Calculated properties

Task: estimate the r2SCAN result for Sc3Fe8Zn (space group R3m).
Answer: site moments (Zn) -0.14 μB

Task: estimate the r2SCAN+U result for rhombohedral Ni₂O₆PdTi (space group No. 146).
Answer: bulk over shear modulus 2.29, longitudinal sound speed 7.44 km/s, transverse sound speed 3.91 km/s, mean sound speed 4.37 km/s, Debye temperature 601 K and minimum lattice thermal conductivity 1.8 W/(m K)

Task: estimate the r2SCAN+rVV10 with HSE06 band edges result for a platinum-site vacancy (V_Pt) in monoclinic P₂PtS₆ (space group No. 5) (optimal growth conditions for forming the defect) (remark: further charges may be stable).
Answer: formation energy with Fermi level at valence band top (charge +2) 2.65 eV, formation energy with Fermi level at valence band top (charge 0) 2.50 eV, formation energy with Fermi level at valence band top (charge -1) 4.19 eV, formation energy with Fermi level at valence band top (charge -2) 5.45 eV, formation energy with Fermi level at valence band top (charge -3) 7.17 eV and formation energy with Fermi level at valence band top (charge -4) 9.09 eV

Task: estimate the r2SCAN+SOC result for monoclinic Al₂Ca₃N₄ (space group No. 12).
Answer: valence spin splitting 0.00 meV, valence spin splitting coefficient α 0.00 eV Å, conduction spin splitting 0.00 meV and conduction spin splitting coefficient α 0.00 eV Å

Task: estimate the r2SCAN result for rhombohedral F₃NO₄Sn₃ (space group No. 146).
Answer: volume 17.2 Å³/atom

Q: What does AM05 give for tetragonal Mo₃Ru (space group No. 123)?
A: The density of states within about 0.2 eV of the Fermi level is 1.160 states/eV per atom and the mean Fermi velocity is 3.530 10⁵ m/s.

Q: What does r2SCAN give for GaZrSbO6 (space group P42nm)?
A: The largest shear thickness coupling k2 is 1.0 %, the largest clamped film e31f is 0.53 C/m² and the largest harvesting figure is 1.8 GPa.

Q: What does r2SCAN+rVV10 give for monoclinic Cl₅K (space group No. 8)?
A: The nearest neighbours (Cl–Cl) is 2.04 Å and the nearest neighbours (K–Cl) is 3.09 Å.

Q: What does r2SCAN+U give for monoclinic FeKO₈S₂ (space group No. 12)?
A: The bulk over shear modulus is 1.55, the longitudinal sound speed is 4.97 km/s, the transverse sound speed is 2.93 km/s, the mean sound speed is 3.25 km/s, the Debye temperature is 403 K and the minimum lattice thermal conductivity is 1.0 W/(m K).

Task: estimate the r2SCAN+rVV10 result for tetragonal BiGa (space group No. 129).
Answer: field gradient Vzz (Ga) -3.38 ×10²¹ V/m², field gradient's asymmetry (Ga) 0.00, quadrupole coupling size (Ga) 14.0 MHz, highest NQR line (Ga) 6.98 MHz, field gradient Vzz (Bi) -5.18 ×10²¹ V/m² and field gradient's asymmetry (Bi) 0.00

Q: What does r2SCAN give for V2PdC (space group R-3m)?
A: The unscreened plasma energy of free electrons is 5.22 eV, the least unscreened plasma energy over polarisations is 3.38 eV, the lowest plasmon is 11.67 eV, the plasmonic quality −ε1/ε2 at 633 nm is 0.27, the sunlight absorbed by an opaque piece is 37 % and the daylight through a 10 nm film is 24 %.

Q: What does optB88-vdW give for Zr4In (space group I4/m)?
A: The density of states within about 0.4 eV of the Fermi level is 1.172 states/eV per atom.

Q: What does r2SCAN with HSE06 band edges give for boron-site beryllium (Be_B) in orthorhombic BLi₃S₃ (space group No. 62)?
A: The zero phonon line (electron capture at charge 0) is 2.79 eV, the relaxation energy (electron capture at charge 0) is 1.06 eV, the mean phonon energy (electron capture at charge 0) is 43 meV, the lower bound on the Huang Rhys factor (electron capture at charge 0) is 24.9, the classical barrier to nonradiative capture (electron capture at charge 0) is 0.70 eV and the emission peak if radiative (electron capture at charge 0) is 1.73 eV.

Task: estimate the PBEsol+DMFT at 600 K with a fixed double counting result for trigonal Co₉MnSi₂Tm₅Zr (space group No. 156) (remark: 4f levels left out).
Answer: magnetic ions' share of the states at the poorer edge of the gap by DMFT, taken as 0 if there is no gap or a wide band sets it 0.00 %

Task: estimate the r2SCAN result for orthorhombic N₂OSrW (space group No. 29) (remark: signs depend on the cell's orientation).
Answer: Pockels coefficient (r33) -11.0 pm/V, Pockels coefficient (r51) -9.93 pm/V, Pockels coefficient (r42) -9.62 pm/V, Pockels coefficient (r13) 6.54 pm/V and Pockels coefficient (r23) 0.16 pm/V

Task: estimate the r2SCAN result for a neutral selenium-site vacancy (V_Se) in hexagonal La₄MnOSe₆ (space group No. 186) (6c position, (x, y, z) = (0.12, 0.88, 0.06), selenium-rich environment).
Answer: unrelaxed formation energy 4.13 eV and change of net moment 0.0 μB

Q: What does r2SCAN give for orthorhombic HfMo₁₄V (space group No. 65)?
A: The lattice constant a is 6.322 Å, the lattice constant b is 8.954 Å and the lattice constant c is 8.908 Å.

Q: What does PET-OMat-S (machine-learned potential) give for LiScC (space group F-43m) (-1% uniaxial strain along [111])?
A: The energy relative to the unstrained cell is 0.494 meV/atom and the uniaxial stress, positive in tension is -1.203 GPa.

Experiment gives Cu3NbS4 (P-43m) a volume of 20.80 Å³/atom (294 K, diffraction).
Task: estimate the r2SCAN result for sulvanite-type Cu₃NbS₄.
Answer: volume 20.6 Å³/atom

Task: estimate the r2SCAN result for chalcopyrite GeP₂Zn.
Answer: band gap's slope at 300 K (by vibrations at a fixed lattice) -0.32 meV/K, band gap's zero point shift (by vibrations at a fixed lattice) -68 meV and band gap's shift at 300 K (by vibrations at a fixed lattice) -129 meV

Q: What does SevenNet-0 (machine-learned potential) give for neutral interstitial lithium (Liᵢ) in trigonal Ba₃LiO₉Ru₂ (space group No. 164) (30-atom cell, chemical potentials of the pure elements)?
A: The defect formation energy is -1.49 eV.

Task: estimate the r2SCAN result for La2Ag3Al (space group Fmmm).
Answer: mean Bader basin volume (La) 23.6 Å³, mean Bader basin volume (Ag) 26.5 Å³ and mean Bader basin volume (Al) 20.4 Å³

Task: estimate the r2SCAN+rVV10 with HSE06 band edges result for hexagonal NiAs (101̄0)/cubic BaS (100) (remark: this method failed a lab check: a barrier's change between two metals on one substrate).
Answer: electron barrier 1.59 eV and hole barrier 1.48 eV

Task: estimate the r2SCAN with HSE06 band edges result for indium-site magnesium (Mg_In) in tetragonal InPS₄ (space group No. 82) (optimal growth conditions for forming the defect).
Answer: formation energy with Fermi level in mid gap 0.32 eV

Q: What does r2SCAN+rVV10 shifted to the HSE06 gap give for monoclinic BaBr₆Cs₂Li₂ (space group No. 12)?
A: The refractive index at 589 nm (along b) is 1.67, the refractive index at 589 nm (at 30° from a) is 1.67 and the refractive index at 589 nm (at 56° from c) is 1.69.

Task: estimate the HSE06 result for Bi8Al2CrSi9O36 (space group Pm).
Answer: calculated least direct gap 2.84 eV

Task: estimate the HSE06 result for titanium-site ruthenium (Ru_Ti) in perovskite O₃TiY (1 out of 8).
Answer: calculated gap between filled and empty levels 0.799 eV, net spin moment of the cell 6 μB and largest spin moment on one atom 0.732 μB

Task: estimate the r2SCAN result for Sc5ZrN4 (space group C2/m).
Answer: energy of formation -1.71 eV/atom

Q: What does r2SCAN give for cubic CrMgZn₄ (space group No. 216)?
A: The reflectance (450 nm) is 66 %, the reflectance (550 nm) is 60 %, the reflectance (633 nm) is 58 % and the reflectance (650 nm) is 57 %.

Task: estimate the r2SCAN with independent particles and HSE06's gap, at long wavelengths result for rhombohedral ordered Sr₀.₅Ca₀.₅CdO₂ (space group No. 166).
Answer: long-wave birefringence by independent particles 0.033 and long-wave refractive index by independent particles 2.01

Task: estimate the PBEsol result for ScBSe3 (space group R-3c).
Answer: static permittivity 18.9

Q: What does r2SCAN give for orthorhombic Ag₆Au₅In (space group No. 71)?
A: The nearest neighbours (Ag–Ag) is 2.89 Å, the nearest neighbours (Au–In) is 2.89 Å and the nearest neighbours (Ag–Au) is 2.90 Å.